1. C15H15BrN4 (P2_1/m): r2SCAN+rVV10 shifted to the HSE06 gap threshold energy for direct absorption of 1 per micrometer 3.96 eV, computed onset–gap separation (E_onset − E_gap) 0.13 eV, threshold energy for direct absorption of 10 per micrometer 4.50 eV, direct optical absorption coefficient α at λ = 589 nm 0.00 per μm, photovoltaic efficiency limit of a 0.5 μm film from direct optical transitions 0.0 %
2. Ag14InAl (Amm2): r2SCAN closest Ag–Ag contact distance 2.87 angstrom, Ag–Al nearest-neighbor distance 2.89 angstrom, Ag–In nearest-neighbor distance 2.90 angstrom
3. YPdSi (Pmmn): r2SCAN interband part of Im ε(ω) at a photon energy of 0.5 eV 38, interband part of Im ε(ω) at a photon energy of 0.75 eV 27, interband part of Im ε(ω) at a photon energy of 1 eV 20, interband part of Im ε(ω) at a photon energy of 1.25 eV 19, interband part of Im ε(ω) at a photon energy of 1.5 eV 17, interband part of Im ε(ω) at a photon energy of 2 eV 15
4. SiSn (P-6m2), +1% (0001) biaxial strain: TM E_strain 2.427 meV/atom, mean biaxial stress (tension positive) 1.680 GPa
5. Mg10Cd4SnTe16 (Pma2): r2SCAN+rVV10 V/N 34.1 Å³ per atom
6. trigallium heptachloride (100) (Pna2_1), outermost layer a half-occupied layer of Cl, subsurface Cl: r2SCAN+rVV10 mean of the two principal surface stresses (tension positive) -0.1 N/m
7. SFRO (C2/m): r2SCAN+U formation energy per atom -2.49 eV atom⁻¹
8. Cu2Se (Pn-3m): LDA V/N 21.7 Å³ per atom [experimental value: Cu2Se (F-43m): volume = 16.60 Å³/atom (diffraction)]
9. Co(0001) on SrO-ended SrTiO3(001) (cubic perovskite structure): r2SCAN+rVV10 with HSE06 band edges n-type Schottky barrier height 0.665 eV
10. SrO3 (Aea2): r2SCAN softest optical mode frequency at q = 0 (negative if unstable) 63.07 1/cm, one-third of the trace of the high-frequency dielectric tensor 2.857, n_avg (long-wavelength limit, mean over directions) 1.690
11. MgHg3ZnTe5 (R3m): r2SCAN V/N 33.7 Å³ per atom
12. ErTiSi (P4/nmm): PBEsol (remark: doubtful: the cells may be in different spin or electronic states, so their differences needn't come from the stated change) net magnetization 0.90 μB per atom
13. Mg2C (Fm-3m): r2SCAN Froehlich coupling parameter of the electron polaron 0.459, electron polaron binding energy 33 meV, conduction-band polaron mass 0.30 m0, hole Fröhlich coupling constant 1.02, hole-polaron binding energy Eb 74 meV
14. Y2Co5Zn5 (Pmmm): r2SCAN V/N 15.0 Å³ per atom
15. alpha-alumina, O_i-Cl_O: HSE06 metastable charge-state transition level (+4/+3) referenced to the VBM 0.03 eV, metastable charge-state transition level (+4/+3) under the CBM 8.08 eV, metastable charge-state transition level (+1/0) referenced to the VBM 4.23 eV, metastable charge-state transition level (+1/0) under the CBM 3.88 eV, metastable charge-state transition level (0/−1) referenced to the VBM 3.44 eV, metastable charge-state transition level (0/−1) under the CBM 4.66 eV
16. NaPuO3 (Pnma): r2SCAN shifted to the HSE06 gap long-wavelength refractive index 2.34, ε∞ 5.49, n(589 nm) 2.69, long-wavelength refractive-index anisotropy 0.100, birefringence value (Δn) at λ = 589 nm 0.105, threshold energy for direct absorption of 1 per micrometer 2.16 eV